Computed values

formula	symmetry	system	functional	result	experiment
fcc Cu	-	-0.75% biaxial strain in the (001) plane	DFT (r2SCAN)	volume 11.4 Å^3/atom	unstrained Cu (Fm-3m): volume 11.58 Å³/atom (diffraction)
tetragonal ordered Ga0.5Al0.5Sb	P-4m2	-	DFT-PBEsol	lowest optical phonon frequency at Γ (imaginary shown as negative) 56.61 cm⁻¹; directionally averaged lattice thermal conductivity κ_L at 300 K 33.25 W m⁻¹ K⁻¹; in-plane (⊥ c) lattice thermal conductivity at 300 K 34.40 W m⁻¹ K⁻¹; c-axis component of the lattice thermal conductivity tensor at 300 K 30.94 W m⁻¹ K⁻¹; orientation-averaged phonon thermal conductivity at 300 K for isotopically pure material 33.99 W m⁻¹ K⁻¹	-